W2Au3P5 in Pmn21 was studied in r2SCAN+rVV10, where its volume equals 18 A^3/atom.
VW$_3$P$_8$ in Cm was studied in r2SCAN meta-GGA, where its Bader partial charge averaged over V sites equals 1.23 e, its Bader partial charge averaged over W sites equals 1.05 e and its Bader partial charge averaged over P sites equals -0.55 e.
Within r2SCAN+rVV10 with HSE06 band edges, Zr on Sc's site in YSc2In3Se6 in C2/m (in the growth that favours it most) is found to have a defect formation energy E^f for a mid-gap Fermi level of 0.51 eV.
Within r2SCAN meta-GGA, Sc$_3$HfN$_4$ in Cmmm is found to have a compression modulus of 230 GPa.
Within r2SCAN meta-GGA, ScZr8 in P6/mmm is found to have a first-neighbor distance r(Zr–Zr) of 2.86 Å and a first-neighbor distance r(Sc–Sc) of 3.16 Å.
Within r2SCAN+U, Cs$_3$Mn$_4$P$_{12}$O$_{36}$ in Cm is found to have a μ_0M_s of 0.13 T.
Within r2SCAN+rVV10, Co$_2$PtSe$_6$ in C2/m is found to have an average volume of cobalt atoms by Bader partitioning of 10.1 Å^3, an average volume of platinum atoms by Bader partitioning of 17.3 Å^3 and an average volume of selenium atoms by Bader partitioning of 23.4 Å^3.
Within r2SCAN+rVV10, C20H14N6PdS4 in P-1 is found to have a volume of 11 A^3/atom. Experiment gives it a volume of 12.25 Å³/atom (293 K, diffraction).
K$_4$AuBr$_2$Cl in P2/m was studied in r2SCAN+rVV10 shifted to the HSE06 gap, where its direct absorption edge (α = 1 μm⁻¹) equals 3.82 eV, its calculated excess of the optical onset over the energy gap equals 0.00 eV, its direct absorption edge (α = 10 μm⁻¹) equals 3.96 eV, its α at 589 nm (direct transitions only) equals 0.00 per μm and its photovoltaic efficiency limit of a 0.5 μm film from direct optical transitions equals 0.2 %.
Electrons in LaInSe2 in Amm2 was studied in r2SCAN+SOC (remark: The undoped crystal's own electrons and holes change the coefficient by 10 μV/K or more up to 10¹⁸ per cm³ at 300 K, up to 10¹⁹ at 600 K and up to 10²⁰ at 900 K, and the second set's often at heavier doping and lower temperature too. Those values, of which some even have their sign reversed, hang on the gap, and on giving electrons and holes the same relaxation time. r2SCAN usually makes a gap too narrow. HSE06 gives these bands a gap of 0.32 eV), where its (PF/τ)_max (300 K) equals 9.4 ×10¹⁰ W/(m K² s), its (PF/τ)_max (600 K) equals 19 ×10¹⁰ W/(m K² s) and its (PF/τ)_max (900 K) equals 34 ×10¹⁰ W/(m K² s).
Within r2SCAN+SOC, VPd$_2$Au in Pmmm is found to have an Au orbital magnetic moment (spin quantization axis along c) of 0.017 μ_B.
Within r2SCAN meta-GGA, CoPt2 in I4/mmm is found to have an unscreened intraband plasma energy of 7.01 eV, a minimum unscreened plasma energy over polarizations of 5.51 eV, a negative of the ratio of the real to the imaginary part of the permittivity at 633 nm of 0.68, an opaque-surface solar absorptance α$_{sol}$ of 27 %, a light transmittance τ$_v$ of a 10 nm layer of 18 % and an energy width ΔE of the hyperbolic window of 0.00 eV.